NiPd2As4 (nickel palladium arsenide) [C2/m, monoclinic] was studied in DFT (r2SCAN), where its E above hull equals 83 meV atom⁻¹, its cohesion energy equals 3.74 eV atom⁻¹, its Fermi-level density of states equals 0.38 per eV per atom, its bare linear specific-heat coefficient γb equals 6.30 mJ/(mol K²) and its density equals 8.08 g/cm^3.
Within a learned potential, harmonic, on a structure that the potential relaxed and DFT didn't, Y6BeBr12 (yttrium beryllium bromide) [R-3, rhombohedral] is found to have an upper edge divided by lower edge of the lowest-frequency gap in the phonon spectrum computed with a machine-learning force field (1 without a gap) of 1.13, an EZP (ML potential) of 25.2 meV atom⁻¹ and a vibrational entropy at 298 K from a machine-learning potential of 796 J/(mol K).
Within r2SCAN, quasi-harmonic to first order, at constant pressure, with the electrons' part, if any, Be2ScTaO6 (beryllium scandium tantalum oxide) [R-3, rhombohedral] is found to have a r2SCAN-calculated heat capacity Cp at room temperature of 169 J/(mol K).
LiRh2Ga [Fm-3m] was studied in PBEsol+DMFT, where its coefficient of the T-linear term in the electronic heat capacity equals 4.812 mJ/(mol K²).
Within r2SCAN+U, RbK2PuI8 (rubidium potassium plutonium iodide) [P-1, triclinic] is found to have an E above hull of 58 meV atom⁻¹, a Fermi-level density of states of 0.37 per eV per atom, a bare linear specific-heat coefficient γb of 10.6 mJ/(mol K²), a density of 4.48 g/cm^3 and a N(EF) including spin-orbit coupling of 0.35 per eV per atom.
CuAlTeS [Cc, monoclinic] was studied in a learned potential, quasi-harmonic to first order, at constant pressure, on a structure that the potential relaxed and DFT didn't, where its molar heat capacity Cp at room temperature using a machine-learning force field equals 90.8 J/(mol K).
the Sr-Au-Zn compound SrAu4Zn [C2/m, monoclinic] was studied in DFT (r2SCAN), where its E above hull equals 52 meV atom⁻¹, its cohesion energy equals 3.30 eV atom⁻¹, its Fermi-level density of states equals 0.32 per eV per atom, its bare linear specific-heat coefficient γb equals 4.56 mJ/(mol K²), its density equals 12.31 g/cm^3 and its ΔEf with SOC equals -0.477 eV atom⁻¹.
Within r2SCAN, quasi-harmonic to first order, at constant pressure, with the electrons' part, if any, BaLa2ZnO5 (barium lanthanum zinc oxide) [I4/mcm, tetragonal] is found to have a r2SCAN-calculated heat capacity Cp at room temperature of 200.7 J/(mol K).
the Sc-Zr-Fe compound ScZrFe4 [F-43m, cubic] was studied in r2SCAN, harmonic, at constant volume, where its r2SCAN harmonic phonon heat capacity at 298 K equals 137.4 J/(mol K).
Within DFT (r2SCAN), Sr2RhIr3Si4 (strontium rhodium iridium silicide) [P-4m2, tetragonal] is found to have an E above hull of 73 meV atom⁻¹, a cohesion energy of 5.80 eV atom⁻¹, a Fermi-level density of states of 0.42 per eV per atom, a bare linear specific-heat coefficient γb of 9.8 mJ/(mol K²), a density of 9.13 g/cm^3 and a ΔEf with SOC of -0.885 eV atom⁻¹.
Within DFT (r2SCAN), the La-Cu-Zn compound La3Cu2Zn4 [C2/m, monoclinic] is found to have an E above hull of 35 meV atom⁻¹, a cohesion energy of 3.13 eV atom⁻¹, a Fermi-level density of states of 0.62 per eV per atom, a bare linear specific-heat coefficient γb of 13.05 mJ/(mol K²) and a density of 6.81 g/cm^3.
Within r2SCAN+U, ZrWO4 (zirconium tungsten oxide) [I41/amd, tetragonal] is found to have a heat capacity Cv at 50 K of 12.6 J/(mol K), a heat capacity Cv at 100 K of 39.0 J/(mol K), a heat capacity Cv at 200 K of 84.6 J/(mol K), a heat capacity Cv at 298 K of 111.0 J/(mol K), a heat capacity Cv at 600 K of 138.0 J/(mol K) and a heat capacity Cv at 1000 K of 145.2 J/(mol K).
Y3Ir7B2 (yttrium iridium boride) [R-3m, rhombohedral] was studied in DFT (r2SCAN), where its E above hull equals 32 meV atom⁻¹, its cohesion energy equals 7.02 eV atom⁻¹, its Fermi-level density of states equals 0.85 per eV per atom, its bare linear specific-heat coefficient γb equals 23.9 mJ/(mol K²), its density equals 14.41 g/cm^3 and its ΔEf with SOC equals -0.800 eV atom⁻¹.
the Ta-V-Mn compound Ta2VMn [P4/mmm, tetragonal] was studied in DFT (r2SCAN), where its E above hull equals 82 meV atom⁻¹, its cohesion energy equals 6.01 eV atom⁻¹, its Fermi-level density of states equals 0.69 per eV per atom, its bare linear specific-heat coefficient γb equals 6.48 mJ/(mol K²), its density equals 12.94 g/cm^3 and its ΔEf with SOC equals -0.071 eV atom⁻¹.
Ti2SiC MAX phase was studied in r2SCAN, harmonic, where its high-to-low edge ratio of the lowest-lying vibrational band gap at the r2SCAN level (1 if no gap opens) equals 1.38, its zero-point energy (ZPE) calculated with r2SCAN equals 66.1 meV atom⁻¹ and its vibrational entropy S_vib at 298 K (r2SCAN) equals 72.4 J/(mol K).
Within r2SCAN+U+rVV10, TiCl3 [C2/c] is found to have an entropy of lattice vibrations at 50 K of 14.0 J/(mol K), an entropy of lattice vibrations at 100 K of 41.2 J/(mol K), an entropy of lattice vibrations at 200 K of 89.6 J/(mol K), an entropy of lattice vibrations at 298 K of 124.4 J/(mol K), an entropy of lattice vibrations at 600 K of 190.8 J/(mol K) and an entropy of lattice vibrations at 1000 K of 241.2 J/(mol K). In experiments on TiCl3 (trigonal), the standard entropy is 139.7 J/(mol K) (298 K).
amorphous Co40Fe29B26Ta5 was studied in DFT (r2SCAN) (remark: a learned potential made the glass), where its vibrational entropy at 300 K equals 2.90 k_B per atom and its energy of zero-point motion equals 51.5 meV atom⁻¹.
La3Pd8Ag [R3m] was studied in DFT (r2SCAN), where its E above hull equals 21 meV atom⁻¹, its cohesion energy equals 4.70 eV atom⁻¹, its Fermi-level density of states equals 0.33 per eV per atom, its bare linear specific-heat coefficient γb equals 9.4 mJ/(mol K²) and its density equals 9.87 g/cm^3.
Within PBEsol+DMFT, Sr2Mo2NO5 [P4/mmm, tetragonal] is found to have a coefficient of the T-linear term in the electronic heat capacity of 8.35 mJ/(mol K²).
Ta2Mo [Cmcm] was studied in PBEsol+DMFT, where its coefficient of the T-linear term in the electronic heat capacity equals 5.979 mJ/(mol K²).
Within PBEsol+DMFT, the Co-Ni-Zn compound CoNi2Zn [I4/mmm, tetragonal] is found to have a coefficient of the T-linear term in the electronic heat capacity of 134.44 mJ/(mol K²).
Within r2SCAN+rVV10, CeAgSb2 (cerium silver antimonide) [P4/nmm, tetragonal] is found to have an E above hull of 0.0 meV atom⁻¹, a cohesion energy of 4.06 eV atom⁻¹, a Fermi-level density of states of 0.59 per eV per atom, a bare linear specific-heat coefficient γb of 5.56 mJ/(mol K²), a density of 7.98 g/cm^3 and a ΔEf with SOC of -0.786 eV atom⁻¹. As measured, CeAgSb2 (P4/nmm) has a Sommerfeld coefficient of 64.8 mJ/(mol K²) (on a single crystal).
Y2TiAl3 [R-3m] was studied in DFT (r2SCAN), where its E above hull equals 0.0 meV atom⁻¹, its cohesion energy equals 4.44 eV atom⁻¹, its Fermi-level density of states equals 0.30 per eV per atom, its bare linear specific-heat coefficient γb equals 4.26 mJ/(mol K²) and its density equals 4.05 g/cm^3.
Te2SeO7 [Pmn21, orthorhombic] was studied in r2SCAN+rVV10, where its heat capacity Cv at 50 K equals 40 J/(mol K), its heat capacity Cv at 100 K equals 89 J/(mol K), its heat capacity Cv at 200 K equals 152 J/(mol K), its heat capacity Cv at 298 K equals 187 J/(mol K), its heat capacity Cv at 600 K equals 228 J/(mol K) and its heat capacity Cv at 1000 K equals 241 J/(mol K).